First-principles data

When orthorhombic CuGeO3 (space group Pmma) is calculated with PBEsol+SOC (remark: not the ground state), the maximum local spin moment is 0.613 μ_B and the maximum absolute m$_{orb}$ over all atomic sites is 0.057 μ_B.
We ran DFT (r2SCAN) on MgV$_{2}$S$_{4}$ (space group #227) (↑↑↓↓ spin order) and found that its maximum local spin moment is 1.813 μ_B and its energy relative to the ferromagnetically initialized solution is -8.682 meV per V atom.
We ran hybrid DFT (HSE06) on P substituting for S (site 2 of 3) in K3HWOS4 (space group Pmn21) (1 in 16) (remark: doubtful: two programs disagree under PBEsol) and found that its maximum local spin moment is 0.114 μ_B.
We ran DFT (r2SCAN) on SrMoF6 (space group C2/m) (+1.5% biaxial strain in the (100) plane) (remark: doubtful: it relaxed to a cell whose proportions differ from the given one's by over 8%) and found that its maximum local spin moment is 1.240 μ_B, its elastic strain energy is 2.403 meV atom⁻¹ and its ⟨σ$_{∥}$⟩ (tension positive) is 1.749 GPa.
When Mn$_{3}$Ir (111) (space group #221) (6.2 Å thick layer) is calculated with PBEsol+SOC (remark: doubtful: the cells may be in different spin or electronic states, so their differences needn't come from the stated change), the maximum local spin moment is 1.765 μ_B.
When AcMnTeO$_{6}$ (space group #149) is calculated with BEEF-vdW, the maximum local spin moment is 2.293 μ_B.
We ran HSEsol on a 2D slab of Hf$_{2}$VS$_{4}$Se$_{2}$ (space group #12) (number of layers: 1) and found that its maximum local spin moment is 1.127 μ_B.
We ran DFT (PBEsol) on MgCuHfO$_{4}$ (space group #74) and found that its maximum local spin moment is 0.606 μ_B.
We ran HISS on YbMnSb$_{2}$ (space group #129) and found that its maximum local spin moment is 4.397 μ_B. Experiment gives YbMnSb2 (orthorhombic Pnma) an ordered moment of 3.17 μB (single crystal, for Mn, single-crystal neutron diffraction).
When BaCu$_{3}$O$_{4}$ (space group #65) is calculated with OFR2 (remark: doubtful), the maximum local spin moment is 0.433 μ_B.
When CuNb$_{2}$O$_{6}$ (space group #2) is calculated with hybrid DFT (HSE06) (remark: not the ground state), the maximum local spin moment is 0.774 μ_B.
When SrCuCrS$_{3}$ (space group #11) (up-down-up-down spin configuration) is calculated with DFT-LDA, the maximum local spin moment is 2.798 μ_B and the relative energy (ferromagnetic start = 0) is 18.09 meV per Cr atom.
We ran DFT-LDA on NpCuSe$_{2}$ (space group #14) and found that its maximum local spin moment is 3.555 μ_B.
We ran DFT (r2SCAN) on Ba$_{2}$CoCuN (space group #123) (with the lattice vectors of Ba$_{2}$CoAuN) (remark: doubtful) and found that its maximum local spin moment is 0.218 μ_B.
We ran optB88-vdW on CoAl$_{2}$S$_{4}$ (space group #141) (remark: not the ground state) and found that its maximum local spin moment is 2.321 μ_B.
We ran AM05+U on wurtzite-stannite MnCu$_{2}$SiS$_{4}$ and found that its maximum local spin moment is 4.513 μ_B. Measurements on MnCu2SiS4 (Pmn21) find an ordered moment of 4.1 μB (for Mn, give or take 0.1, at 2 K, by neutron diffraction, on a powder).
We ran hybrid DFT (HSE06) on LaCrO3 (space group Pnma) (remark: not the ground state) and found that its maximum local spin moment is 2.811 μ_B. Experiment gives it an ordered moment of 2.8 μB (powder, for Cr, neutron diffraction).
We ran hybrid DFT (HSE06) on CoSn$_{2}$I$_{6}$ (space group #12) and found that its maximum local spin moment is 2.673 μ_B.
When HoSCl (space group #59) (at 2 GPa) is calculated with SOGGA (remark: doubtful: the cells may be in different spin or electronic states, so their differences needn't come from the stated change), the maximum local spin moment is 3.772 μ_B.
We ran DFT (r2SCAN) on Ba$_{2}$MnTeO$_{6}$ (space group #225) ((001)-plane biaxial strain: -0.75%) (remark: not the ground state) and found that its maximum local spin moment is 4.333 μ_B, its elastic strain energy is 0.989 meV atom⁻¹ and its ⟨σ$_{∥}$⟩ (tension positive) is -1.548 GPa. As measured, unstrained Ba2MnTeO6 (Fm-3m) has an ordered moment of 4.34 μB (for Mn, 2.1 K, neutron powder diffraction).
We ran LDA+U on BaCoS$_{2}$O$_{8}$ (space group #12) and found that its maximum local spin moment is 2.736 μ_B.
When AcCuSeO$_{6}$ (space group #149) (with the lattice vectors of AcCuTeO$_{6}$) is calculated with AM05+U, the maximum local spin moment is 0.840 μ_B.
When MoN$_{2}$F$_{4}$ (space group #2) (uniaxial strain ∥ [100]: +0.8%) is calculated with HISS, the maximum local spin moment is 1.237 μ_B.
When Cs2LiCrF6 (space group P-3m1) is calculated with MS-B86bl, the maximum local spin moment is 2.856 μ_B.